{"compound": "yttrium bismuth oxide (YBiO3)", "space_group": "R3c", "method": "r2SCAN", "formation energy from the elements [eV per atom]": -2.5}
{"compound": "ErPS4", "space_group": "I4_1/amd", "method": "PBEsol", "formation energy from the elements [eV per atom]": -0.9}
{"compound": "PON", "space_group": "I2_12_12_1", "method": "HSE06", "formation energy from the elements [eV per atom]": -1.2, "experimental value": "PON (alloy, I-42d): formation enthalpy -371.7 kJ/mol (298 K, high-temperature solution calorimetry in sodium molybdate melt)"}
{"compound": "Hf-Ru-Pd-Bi compound Hf2RuPdBi2", "space_group": "I-42d", "method": "r2SCAN", "remark": "doubtful: it includes the strain energy of another functional's geometry", "formation energy from the elements [eV per atom]": -0.5}
{"compound": "nickel rhodium telluride (NiRhTe4)", "space_group": "P2/m", "method": "r2SCAN+rVV10", "formation energy from the elements [eV per atom]": -0.4}
{"compound": "Ta2IrAl3", "space_group": "P63/mmc", "method": "r2SCAN", "formation energy from the elements [eV per atom]": -0.7}
{"compound": "PtLa6Se3S2", "space_group": "C2/m", "method": "r2SCAN+rVV10", "formation energy from the elements [eV per atom]": -2.1}
{"compound": "Ta-V-Au compound TaVAu6", "space_group": "Cmmm", "method": "SevenNet-0 (machine-learned potential)", "formation energy from the elements [eV per atom]": 0.0}
{"compound": "Au2Ga2S3Te", "space_group": "C2", "method": "PBEsol", "formation energy from the elements [eV per atom]": -0.3}
{"compound": "nickel gold gallium telluride (NiAuGa2Te4)", "space_group": "I-4", "method": "r2SCAN+rVV10", "formation energy from the elements [eV per atom]": -0.2}
{"compound": "Cs2CdGe3Se8", "space_group": "P212121", "method": "HSE06+D3", "formation energy from the elements [eV per atom]": -0.7}
{"compound": "Sc-Ni-Ir compound ScNi2Ir", "space_group": "P4/mmm", "method": "r2SCAN", "formation energy from the elements [eV per atom]": -0.5}
{"compound": "Cs3KO6", "space_group": "R-3c", "method": "r2SCAN", "formation energy from the elements [eV per atom]": -1.0}
{"compound": "potassium sodium neptunium oxide (K2Na2NpO4)", "space_group": "C2/m", "method": "r2SCAN+U", "formation energy from the elements [eV per atom]": -2.2}
{"compound": "lutetium copper oxide (Lu3CuO5)", "space_group": "P-3c1", "method": "r2SCAN", "formation energy from the elements [eV per atom]": -3.2}
{"compound": "Ca2Pt2In3Sn", "space_group": "Cm", "method": "r2SCAN", "formation energy from the elements [eV per atom]": -0.8}
{"compound": "Ca-Ru-Al compound CaRuAl", "space_group": "Imma", "method": "r2SCAN", "formation energy from the elements [eV per atom]": -0.3}
{"compound": "LiVSi2O6", "space_group": "C2/c", "method": "r2SCAN+U", "formation energy from the elements [eV per atom]": -2.9}
{"compound": "hexagonal Pr2O3", "method": "r2SCANh", "formation energy from the elements [eV per atom]": -3.6, "experimental value": "formation enthalpy -432.5 kcal/mol (hexagonal, 298 K)"}
{"compound": "Cr4In", "space_group": "I4/m", "method": "HSE06", "formation energy from the elements [eV per atom]": 1.1}
{"compound": "Co2Si", "space_group": "Pnma", "method": "MACE-MPA-0 (a learned potential that was trained on PBE), at its own relaxed structure and not DFT's", "formation energy from the elements [eV per atom]": -0.5, "experimental value": "formation enthalpy -27.6 kcal/mol (Co2Si type, orthorhombic)"}
{"compound": "V2Hf2GeSi", "space_group": "P4mm", "method": "r2SCAN", "formation energy from the elements [eV per atom]": -0.7}
{"compound": "PtNiCu2Al6", "space_group": "P3m1", "method": "MACE-MPA-0 (machine-learned potential)", "formation energy from the elements [eV per atom]": -0.5}
{"compound": "Sr2GeO4", "space_group": "Ama2", "method": "PBEsol+D3(BJ)", "remark": "doubtful: it includes the strain energy of another functional's geometry", "formation energy from the elements [eV per atom]": -2.6}
{"compound": "Mn-Al-Ga compound Mn2AlGa", "space_group": "P4/mmm", "method": "HSE06", "remark": "doubtful: it includes the strain energy of another functional's geometry", "formation energy from the elements [eV per atom]": 0.0}
{"compound": "Ti-Ni-Au compound TiNiAu", "space_group": "I4mm", "method": "r2SCAN", "formation energy from the elements [eV per atom]": -0.5}
{"compound": "niobium palladium germanide (NbPdGe)", "space_group": "I4mm", "method": "r2SCAN", "formation energy from the elements [eV per atom]": -0.2}
{"compound": "Sc2Sb4O8BrCl", "space_group": "I4/mmm", "method": "AM05", "formation energy from the elements [eV per atom]": -2.0}
{"compound": "Si2ON2", "space_group": "Cmc2_1", "method": "MS2", "formation energy from the elements [eV per atom]": -1.7, "experimental value": "formation enthalpy -887.5 kJ/mol, or -1.84 eV/atom (sinoite, 298.15 K)"}
{"compound": "Y-Hg-Al-In compound Y6Hg2AlIn3", "space_group": "I4mm", "method": "AM05", "remark": "doubtful: it includes the strain energy of another functional's geometry", "formation energy from the elements [eV per atom]": -0.5}
{"compound": "CuAg3Sb3Se8", "space_group": "R-3m", "method": "r2SCAN", "formation energy from the elements [eV per atom]": -0.2}
{"compound": "Y4AlSn3", "space_group": "Pmm2", "method": "r2SCAN", "formation energy from the elements [eV per atom]": -0.8}